First-principles data

[PBEsol+DMFT] NiAgCu4 (space group P-3m1), (10-10) surface, 4.5 Å film: electronic specific heat coefficient C_el/T = 11.994 mJ/(mol K²)
[r²SCAN] In2Au5Pd (space group Pbam): hull distance = 15 meV per atom, E_coh = 3.46 eV atom⁻¹, Fermi-level density of states = 0.34 per eV per atom, bare electronic specific heat coefficient γ = 6.48 mJ/(mol K²), density = 15.28 g/cm³, formation energy per atom including spin-orbit coupling = -0.213 eV atom⁻¹
[PBEsol+DMFT] Ni4Pt (space group I4/m): electronic specific heat coefficient C_el/T = 71.95 mJ/(mol K²)
[r²SCAN] In2Ni8Se (space group P4/mmm): hull distance = 94 meV per atom, E_coh = 4.12 eV atom⁻¹, Fermi-level density of states = 0.43 per eV per atom, bare electronic specific heat coefficient γ = 11.1 mJ/(mol K²), density = 9.17 g/cm³
[r²SCAN] ReBa2O5 (space group Pnma): C_V at 50 K = 47.2 J/(mol K), C_V at 100 K = 90.4 J/(mol K), C_V at 200 K = 138.4 J/(mol K), C_V at 298 K = 163.2 J/(mol K), C_V at 600 K = 188.0 J/(mol K), C_V at 1000 K = 195.2 J/(mol K)
[r²SCAN] AuCo2Y6 (space group Immm): hull distance = 42 meV per atom, E_coh = 4.42 eV atom⁻¹, Fermi-level density of states = 0.89 per eV per atom, bare electronic specific heat coefficient γ = 18.99 mJ/(mol K²), density = 6.37 g/cm³, formation energy per atom including spin-orbit coupling = -0.257 eV atom⁻¹
[r²SCAN] Cu5Ca2Si3 (space group Ibam): hull distance = 45 meV per atom, E_coh = 4.08 eV atom⁻¹, Fermi-level density of states = 0.36 per eV per atom, bare electronic specific heat coefficient γ = 8.5 mJ/(mol K²), density = 5.00 g/cm³
[r²SCAN] Ga4Pt4Ca3 (space group I-43m): hull distance = 50 meV per atom, E_coh = 4.59 eV atom⁻¹, Fermi-level density of states = 0.27 per eV per atom, bare electronic specific heat coefficient γ = 6.9 mJ/(mol K²), density = 8.58 g/cm³, formation energy per atom including spin-orbit coupling = -0.903 eV atom⁻¹
[r²SCAN] Au3Y2La2 (space group I2_13): hull distance = 87 meV per atom, E_coh = 4.50 eV atom⁻¹, Fermi-level density of states = 0.99 per eV per atom, bare electronic specific heat coefficient γ = 16.38 mJ/(mol K²), density = 9.18 g/cm³, formation energy per atom including spin-orbit coupling = -0.768 eV atom⁻¹
[r²SCAN] Zr8Sb (space group I4/mmm): hull distance = 71 meV per atom, E_coh = 5.53 eV atom⁻¹, Fermi-level density of states = 0.96 per eV per atom, bare electronic specific heat coefficient γ = 20.43 mJ/(mol K²), density = 6.88 g/cm³, formation energy per atom including spin-orbit coupling = -0.185 eV atom⁻¹
[r²SCAN] Mg2CaSr2 (space group P4/mbm): hull distance = 71 meV per atom, E_coh = 1.83 eV atom⁻¹, Fermi-level density of states = 0.98 per eV per atom, bare electronic specific heat coefficient γ = 11.50 mJ/(mol K²), density = 2.16 g/cm³
[r²SCAN] Pd7Y3Si4 (space group C2/m): hull distance = 21 meV per atom, E_coh = 5.22 eV atom⁻¹, Fermi-level density of states = 0.42 per eV per atom, bare electronic specific heat coefficient γ = 13.7 mJ/(mol K²), density = 7.84 g/cm³
[PET-OMAD-S (machine-learned potential)] A15 Nb3Sb: coefficient of linear expansion at 300 K averaged over the three principal axes = 8.024 ppm/°C, mode-averaged Grüneisen parameter at T = 300 K = 1.825, molar heat capacity at constant pressure and 300 K = 95.96 J/(mol K), entropy S at T = 298.15 K = 131.72 J/(mol K) [observed: Nb0.75Sb0.25 (alloy, Pm-3n): heat capacity 24.45 J/(mol K) (300 K, heat-pulse calorimetry)]
[PBEsol+DMFT] PdK4P2 (space group R-3m): electronic specific heat coefficient C_el/T = 11.501 mJ/(mol K²)
[PBEsol+DMFT] Al4FeTi3 (space group P4/mmm): electronic specific heat coefficient C_el/T = 20.016 mJ/(mol K²)
[r²SCAN] Co2LaSbN (space group Cmcm): hull distance = 74 meV per atom, E_coh = 4.73 eV atom⁻¹, Fermi-level density of states = 0.52 per eV per atom, bare electronic specific heat coefficient γ = 6.15 mJ/(mol K²), density = 8.01 g/cm³, formation energy per atom including spin-orbit coupling = -0.590 eV atom⁻¹
[r²SCAN+rVV10] SnZn2Sb2 (space group I4cm): hull distance = 112 meV per atom, E_coh = 2.44 eV atom⁻¹, Fermi-level density of states = 0.22 per eV per atom, bare electronic specific heat coefficient γ = 2.55 mJ/(mol K²), density = 6.54 g/cm³, formation energy per atom including spin-orbit coupling = 0.046 eV atom⁻¹
[r²SCAN] Zn2CaSi2 (space group P4/nmm): hull distance = 48 meV per atom, E_coh = 3.17 eV atom⁻¹, Fermi-level density of states = 0.16 per eV per atom, bare electronic specific heat coefficient γ = 1.95 mJ/(mol K²), density = 4.21 g/cm³
[r²SCAN] RuWV2 (space group Fm-3m): hull distance = 39 meV per atom, E_coh = 6.14 eV atom⁻¹, Fermi-level density of states = 0.34 per eV per atom, bare electronic specific heat coefficient γ = 3.20 mJ/(mol K²), density = 11.6 g/cm³, formation energy per atom including spin-orbit coupling = -0.234 eV atom⁻¹
[r²SCAN] InN3O9 (space group Cc): C_V at 50 K = 57 J/(mol K), C_V at 100 K = 114 J/(mol K), C_V at 200 K = 164 J/(mol K), C_V at 298 K = 198 J/(mol K), C_V at 600 K = 264 J/(mol K), C_V at 1000 K = 298 J/(mol K)
[r²SCAN+rVV10] r-BS (space group R-3m): lattice vibrational entropy at 50 K = 0.6 J/(mol K), lattice vibrational entropy at 100 K = 3.6 J/(mol K), lattice vibrational entropy at 200 K = 13.6 J/(mol K), lattice vibrational entropy at 298 K = 24.2 J/(mol K), lattice vibrational entropy at 600 K = 50.8 J/(mol K), lattice vibrational entropy at 1000 K = 74.2 J/(mol K)
[r²SCAN] Zn6Mo (space group Fm-3m): lattice vibrational entropy at 50 K = 25.2 J/(mol K), lattice vibrational entropy at 100 K = 86.8 J/(mol K), lattice vibrational entropy at 200 K = 185.5 J/(mol K), lattice vibrational entropy at 298 K = 250.6 J/(mol K), lattice vibrational entropy at 600 K = 369.6 J/(mol K), lattice vibrational entropy at 1000 K = 457.8 J/(mol K)
[r²SCAN] Ir2CaGe4 (space group Pnma): hull distance = 17 meV per atom, E_coh = 5.06 eV atom⁻¹, Fermi-level density of states = 0.28 per eV per atom, bare electronic specific heat coefficient γ = 4.55 mJ/(mol K²), density = 9.86 g/cm³, formation energy per atom including spin-orbit coupling = -0.501 eV atom⁻¹
[PBEsol+DMFT] Cu3Ni2Co2 (space group Imm2), 16 GPa: electronic specific heat coefficient C_el/T = 99.89 mJ/(mol K²)